Simulation summary

Within PBEsol, trigonal CaPb$_{2}$P$_{2}$ (space group P-3m1, No. 164) is found to have a volume of 26.7 Å³ per atom.

tetragonal Mo$_{2}$RhPt (space group P4mm, No. 99) was studied in PBE, where its volume equals 15.3 Å³ per atom.

cubic niobium(IV) carbide was studied in PBE, where its volume equals 11.3 Å³ per atom. In experiments on it, the volume is 11.16 Å³/atom (diffraction).

Within r²SCAN, monoclinic La$_{2}$V$_{2}$C$_{3}$ (space group C2/m, No. 12) is found to have a volume of 16.0 Å³ per atom.

monoclinic zirconium triselenide (ZrSe$_{3}$) (space group P2$_{1}$/m, No. 11) was studied in r²SCAN+rVV10, where its volume equals 24.1 Å³ per atom. Experiment gives it a volume of 23.89 Å³/atom (diffraction).

Within r²SCAN, hexagonal rhenium diboride is found to have a volume of 9.1 Å³ per atom. Measurements on it find a volume of 9.08 Å³/atom (diffraction).

Within PBEsol, rhombohedral zinc silicon nitride (ZnSiN$_{2}$) (space group R-3m, No. 166) is found to have a volume of 8.5 Å³ per atom.

Within r²SCAN, orthorhombic Li$_{5}$CuN$_{2}$ (space group Pmmm, No. 47) is found to have a volume of 10.7 Å³ per atom.

orthorhombic HfTiN (space group Pmn2$_{1}$, No. 31) was studied in BLYP, where its volume equals 14.5 Å³ per atom.

Within rev-vdW-DF2, TlInSe2 (space group Cm) is found to have a volume of 30.8 Å³ per atom. Experiment gives TlInSe2 (I4/mcm) a volume of 27.90 Å³/atom (diffraction).

tetragonal NaV$_{2}$ReO$_{9}$ (space group P4/n, No. 85) was studied in r²SCAN, where its volume equals 15.4 Å³ per atom.

orthorhombic ScAgSn (space group Ima2, No. 46) was studied in PBE, where its volume equals 21.6 Å³ per atom. In experiments on it, the volume is 20.96 Å³/atom (293 K, diffraction).

orthorhombic RhSBr (space group Pmmn, No. 59) was studied in r²SCAN+rVV10, where its volume equals 21.8 Å³ per atom.

Within r²SCAN+rVV10, trigonal Li$_{2}$BiI$_{2}$ (space group P-3m1, No. 164) is found to have a volume of 33.3 Å³ per atom.

HBO2 (space group P21) was studied in PBEsol, where its volume equals 6.9 Å³ per atom. In the lab, HBO2 (P21/c) shows a volume of 8.87 Å³/atom (diffraction).

tetragonal Ti$_{3}$Mo$_{2}$Si$_{3}$C (space group P4/mmm, No. 123) was studied in r²SCAN, where its volume equals 13.8 Å³ per atom.

rhombohedral YAuO$_{2}$ (space group R-3m, No. 166) was studied in r²SCANh, where its volume equals 16.4 Å³ per atom.

β-lithium aluminide (space group Fd-3m, No. 227) (+2% isotropic strain within the (001) plane) was studied in PET-OMat-S (machine-learned potential), where its volume equals 16.2 Å³ per atom.

Within r²SCAN+D4, monoclinic P$_{2}$SBr$_{2}$ (space group P2/c, No. 13) is found to have a volume of 32.7 Å³ per atom.

Within LDA, β-elemental tin (space group I4$_{1}$/amd, No. 141) is found to have a volume of 26.0 Å³ per atom. In the lab, Sn (I41/amd) shows a volume of 27.06 Å³/atom (298 K, diffraction).

huntite-type neodymium aluminium borate was studied in r²SCAN, where its volume equals 9.2 Å³ per atom.

Within PBE, tetragonal Ce$_{2}$RhIn$_{8}$ (space group P4/mmm, No. 123) is found to have a volume of 24.9 Å³ per atom. Experimentally, it has a volume of 24.25 Å³/atom (298 K, diffraction).

rhombohedral BeZrO$_{3}$ (space group R-3c, No. 167) was studied in r²SCAN, where its volume equals 10.7 Å³ per atom.

Cs2AuCrBr6 (space group I4/mmm) was studied in r²SCAN+rVV10, where its volume equals 30.5 Å³ per atom.

Within r²SCAN, low-temperature monoclinic BaBiO3 (space group P21/c) is found to have a volume of 16.6 Å³ per atom. Experimentally, it has a volume of 16.36 Å³/atom (diffraction).

rhombohedral Li$_{4}$PtSn$_{3}$ (space group R-3m, No. 166) was studied in r²SCAN, where its volume equals 17.9 Å³ per atom.

Within r²SCAN+U, KNaV2O6 (space group C2) is found to have a volume of 15.4 Å³ per atom. Measurements on KNaV2O6 (C2/c) find a volume of 15.07 Å³/atom (296 K, diffraction).

Within r²SCAN, PbGa2S4 (space group I-4) is found to have a volume of 24.3 Å³ per atom.

Within r²SCAN, tetragonal ordered Ge$_{0.5}$Si$_{0.5}$O$_{2}$ (space group P-42$_{1}$m, No. 113) is found to have a volume of 15.3 Å³ per atom.

beta-potassium bismuth disulfide was studied in PBEsol, where its volume equals 26.6 Å³ per atom. As measured, KBiS2 (R-3m) has a volume of 27.18 Å³/atom (293 K, diffraction).

Within r²SCAN, tetragonal Ba$_{2}$Sr$_{2}$Tl (space group I4/mmm, No. 139) is found to have a volume of 51.7 Å³ per atom.

CsCl-type MgLa was studied in PBEsol, where its volume equals 29.8 Å³ per atom. Measurements on it find a volume of 31.29 Å³/atom (diffraction).